r2SCAN gives BaMgPd2 in R-3m an electronic density of states at the Fermi level N(E$_{F}$) of 0.38 per eV per atom.
r2SCAN predicts that La$_{2}$IrPdZn in #129 has a La 5d partial density of states at the Fermi level per eV per La atom of 0.58, a La 4f partial density of states at the Fermi level per eV per La atom of 0.054, an Ir 5d partial density of states at the Fermi level per eV per Ir atom of 0.12, a Pd 4d partial density of states at the Fermi level per eV per Pd atom of 0.12 and a Zn 3d partial density of states at the Fermi level per eV per Zn atom of 0.005.
r2SCAN and r2SCAN+rVV10 gives ScBr3 in R-3 an ε$_{s}$ of 7.
r2SCAN predicts that a Ni$_{5}$Ga$_{3}$/diamond(110) stack has an areal energy density of the interface of 4.20 J m-2.
HSE06 predicts that MgNi$_{2}$O$_{3}$(O$_{2}$) in #63 has a theoretical bandgap of 0.0 eV.
r2SCAN gives LiMoS$_{2}$ in #2 a valence-band Fröhlich constant of 1.52, a polaronic binding energy of a hole of 67 meV, a hole polaron effective mass of 7.3 m_0 and an average LO phonon energy of 42 meV.
r2SCAN+rVV10 gives SiO$_{2}$(100) (P4$_{1}$2$_{1}$2) grown on AlSb(110) a shortest interfacial contact distance of 1.72 Å.
r2SCAN+SOC predicts that Ru3Al2Si3 in P-1 (remark: The undoped crystal's own electrons and holes change the coefficient by 10 μV/K or more up to 10¹⁸ per cm³ at 300 K, up to 10¹⁹ at 600 K and up to 10²⁰ at 900 K, and the second set's often at heavier doping and lower temperature too. Those values hang on the gap, and on giving electrons and holes the same relaxation time. HSE06 gives these bands a gap of 0.60 eV) has an intrinsic Seebeck coefficient at room temperature of 173 uV/K, an intrinsic Seebeck coefficient at 600 K of 162 uV/K and an intrinsic Seebeck coefficient at 900 K of 160 uV/K.
r2SCAN gives MgPdPtCu in #216 a shear modulus G of 53.9 GPa, a modulus of elasticity of 145 GPa, a transverse contraction ratio of 0.34, a mass density of 11.3 g/cm3, a bulk modulus under hydrostatic loading of 153 GPa and an elastic anisotropy (universal index) of 2.8.
r2SCAN+rVV10 with HSE06 band edges gives S on Sn's site in Sr2SnS4 in Ama2 (remark: further charges may be stable) an ε(0/+2) − E$_{v}$ of 1.18 eV, an E$_{c}$ − ε(0/+2) of 2.43 eV, an ε(−2/0) − E$_{v}$ of 2.13 eV and an E$_{c}$ − ε(−2/0) of 1.48 eV.
r2SCAN gives RuRh$_{2}$Pt in #119 a theoretical bandgap of 0.0 eV.
r2SCAN predicts that YWN$_{3}$ in #15 has a principal component of the electric field gradient at the tungsten site of 17.4 ×10²¹ V/m² and a η$_{Q}$(W) of 0.44.
r2SCAN+U gives CsK2Fe3(P2O7)2Cl in P-1 a principal component of the electric field gradient at the cesium site of 8.60 ×10²¹ V/m², a η$_{Q}$(Cs) of 0.49, a Cs quadrupolar coupling magnitude of 0.713 MHz, a highest ν$_{NQR}$(Cs) of 0.149 MHz, a principal component of the electric field gradient at the potassium site of 1.67 ×10²¹ V/m² and a η$_{Q}$(K) of 0.88.
r2SCAN+U predicts that Cu$_{2}$Mn(PO$_{4}$)$_{2}$ in #1 has a Néel temperature of 43 K, a T$_{ord}$ (mean field) of 81 K, a Weiss temperature of -60 K, a bandwidth of spin-wave excitations of 49 meV, a maximum spin wave speed c$_{max}$ of 3.3 km/s and a slowest magnon speed of 0.88 km/s.
r2SCAN predicts that Ta$_{3}$Cr$_{8}$Al in #156 has a volume of 13 Å3/atom.
r2SCAN predicts that Gd$_{3}$Mg$_{3}$PtGe$_{2}$ in #189 has a principal component of the electric field gradient at the gadolinium site of -5.55 ×10²¹ V/m², a Gd quadrupolar coupling magnitude of 170 MHz, a highest ν$_{NQR}$(Gd) of 85.8 MHz, a principal component of the electric field gradient at the magnesium site of 1.05 ×10²¹ V/m² and a η$_{Q}$(Mg) of 0.74.
r2SCAN predicts that Y$_{2}$AuZn in #6 has an electronic density of states at the Fermi level N(E$_{F}$) of 0.68 per eV per atom.
r2SCAN gives ScIrSb in #216 a shear modulus G of 56.1 GPa, a modulus of elasticity of 148 GPa, a transverse contraction ratio of 0.32, a mass density of 9.49 g/cm3, a bulk modulus under hydrostatic loading of 136 GPa and an elastic anisotropy (universal index) of 0.01.
r2SCAN+rVV10 gives K$_{2}$PrBr$_{5}$ in #62 (remark: 4f levels left out) a pressure derivative of the band gap of -45.4 meV/GPa, a theoretical dE_g/d ln V of 0.93 eV, a theoretical derivative of the smallest direct gap with respect to ln V of 0.14 eV and a bulk modulus under hydrostatic loading of 20.5 GPa.
r2SCAN predicts that CaLaPd$_{5}$P$_{2}$ in #123 has an average Bader volume of Ca of 11.8 Å^3, an average Bader volume of La of 19.3 Å^3, an average Bader volume of Pd of 18.6 Å^3 and an average Bader volume of P of 15.9 Å^3.
r2SCAN predicts that SrIn$_{2}$Ge$_{2}$ in #164 has a real part of the relative permittivity at 633 nm of 17 and an ε″(633 nm) of 20.
r2SCAN+rVV10 gives Mn$_{2}$TaSe$_{6}$ in #12 a monolayer total magnetic moment of 6.87 μB per formula unit, an overall nucleus-to-nucleus thickness of the 2D sheet of 3.07 Å, an interlayer spacing in the crystal of 5.96 Å and a shortest interlayer contact distance d$_{min}$ of 3.52 Å.
r2SCAN+rVV10 gives Ca$_{2}$IrAl in #160 an unscreened Drude plasma energy of 3.90 eV, a first (lowest) plasmon energy of 8.80 eV, a solar absorptance of an opaque sample of 41 %, a T$_{lum}$ (film thickness 10 nm) of 34 %, a spectral width of the hyperbolic regime of 0.00 eV and an average interband contribution to Im(ε) in the 800–2500 nm range of 26.
r2SCAN+rVV10 gives C$_{18}$H$_{10}$Ca$_{2}$CuO$_{14}$ in #2 an energy above the hull (EAH) of 148 meV/atom, an atomization energy per atom of 5.58 eV per atom and a mass density of 2.17 g/cm3.
r2SCAN gives Co3Cr on amorphous HfO2 (remark: a learned potential made the glass) a workfunction of the detached gate metal of 4.245 eV and a work of separation W$_{sep}$ without relaxation of 2.230 J m-2.
Measurements on Y2SiO5 (C2/c) find an electronic permittivity of 3.16 (greatest principal value, infrared generalized ellipsometry). Measurements on Y2SiO5 (monoclinic C, C2/c) find a refractive index of 1.8 (single crystal). r2SCAN shifted to the HSE06 gap predicts that Y2SiO5 in Pnma has a long-wavelength limit of the optical refractive index n$_{∞}$ of 1.83, a high-frequency dielectric constant of 3.34, a refractive index at a wavelength of 589 nm of 1.85, a birefringence Δn at long wavelengths of 0.011, a birefringence at a wavelength of 589 nm of 0.010 and a reciprocal dispersive power of 58.
r2SCAN+rVV10 shifted to the HSE06 gap predicts that Rb$_{2}$BaUTe$_{4}$ in #10 has a theoretical offset of the absorption onset above the band gap of 0.70 eV, an absorption threshold for vertical transitions at α = 10 μm⁻¹ of 2.70 eV, a 589 nm absorption coefficient due to k-conserving transitions of 0.92 per μm and an ideal solar cell efficiency for a 0.5 μm thick absorber with direct absorption only of 13.2 %.
RS-DDH predicts that Sr$_{2}$P$_{2}$O$_{2}$S$_{3}$ in #12 has a theoretical bandgap of 1.5 eV.
r2SCAN gives Rh$_{6}$VO$_{4}$(PO$_{4}$)$_{5}$ in #5 a volume of 12 Å3/atom.
r2SCAN gives Pd$_{3}$Cu$_{2}$Au$_{7}$ in #69 an electronic density of states at the Fermi level N(E$_{F}$) of 0.29 per eV per atom.
GW (G₀W₀@PBEsol) gives AlGa3TeS2Se in Cm a theoretical bandgap of 1.6 eV.
r2SCAN+U gives MgFe4(PO4)4 in Pm a net magnetization of 0.081 T.